Computed values

## NaCaAs (P-62m)
r2SCAN+rVV10 results
net spin moment: 0.0 μB/atom

## Ga2 Se1 Te2 (Cc, #9)
HSE06 results
computed smallest valence-to-conduction band separation at the same k-point: 2.04 eV
lab value: Ga2 Se1 Te2 (defect zincblende with ordered vacancy planes, F-43m): band gap 1.22 eV (optical transmission and reflectance)

## TiSiC2 (P3m1)
LDA results
formation energy from the elements: -0.1 eV/atom

## WC-type hafnium monosulfide
r2SCAN results
net spin moment: 0.0 μB/atom

## GaSb with 10^19 magnesium dopant atoms per cubic centimetre, synthesized at 550 °C with the anion share set to 0.5
VASP (PBEsol with hybrid band edges) results
log₁₀ of the valence-band hole concentration in cm⁻³: 19.00
log₁₀ of the charge carried by compensating defects in e per cm³: 15.24
dopant chemical potential relative to saturation: -0.0224 eV

## hcp hafnium (P6₃/mmc, #194)
PBE results
ρ0λ within the basal plane: 15.27 10⁻¹⁶ Ω m²
out-of-plane (c-axis) ρλ product: 11.81 10⁻¹⁶ Ω m²

## Ga1 N3 Sc1 Y1 (P3m1, #156), -1.5% equibiaxial strain in (0001)
PBEsol results
computed minimum direct band gap: 1.633 eV

## Hg₂O (mercury(I) oxide) (P1̄, #2)
rev-vdW-DF2 results
D_calc: 11.72 g/cm³

## Rb2CaSnPo4 (P2/m)
r2SCAN+rVV10 results
net spin moment: 0.0 μB/atom

## SmMnCoSi2 (I-4m2)
PBEsol results
remark: 4f moments left out
max. atomic moment: 1.69 μB
net magnetization: 0.00 T
Fermi-level spin polarization magnitude: 0.0 %
energy gain of the FM state over the most stable alternative spin configuration: -8 meV per magnetic atom

## cubic BAs (F-43m), +1.2% uniaxial strain along [111]
PBEsol results
remark: without LO-TO splitting
ω_max(Γ): 689 cm-1
lab value: unstrained BAs (zinc blende, F-43m): highest zone-centre phonon 697.7 cm⁻¹ (single crystal, Raman spectroscopy)

## Ca2ZnN2 (I4/mmm), -0.8% biaxial strain in the (001) plane
PBE results
mean atomic volume: 16 Å^3/atom
lab value: unstrained Ca2ZnN2 (I4/mmm): volume 16.26 Å³/atom (diffraction)

## Ca1 N2 Sn1 (R3̄m, #166)
a calculation of effective masses (r2SCAN on HSE06's structure, without spin-orbit coupling) results
hole effective mass in the lightest direction: 0.74 m_0
mh* along the heaviest direction: 0.86 m_0
energy separation between the highest and second-highest valence bands at the VBM k-point: 0.47 eV
minimum energy separation to the next conduction band for states near the CBM: 2.20 eV
closest approach in energy of the top valence band to the next lower band around the VBM: 0.00 eV

## FeTiO₃ (iron(II) titanate) (Cmcm, #63)
r2SCAN+U results
D_calc: 5.10 g/cm³
decomposition energy (negative if stable): 116 meV atom⁻¹
lab value: FeTiO3 (R-3): density 4.72 g/cm³

## Co2 Ni1 S2 (C2, #5)
r2SCAN results
net spin moment: 0.0 μB/atom

## Ge1 Li2 Ni3 (R3̄m, #166)
r2SCAN results
D_calc: 5.76 g/cm³
decomposition energy (negative if stable): 19 meV atom⁻¹
cohesion energy: 3.72 eV/atom
electronic DOS g(EF): 0.44 per eV per atom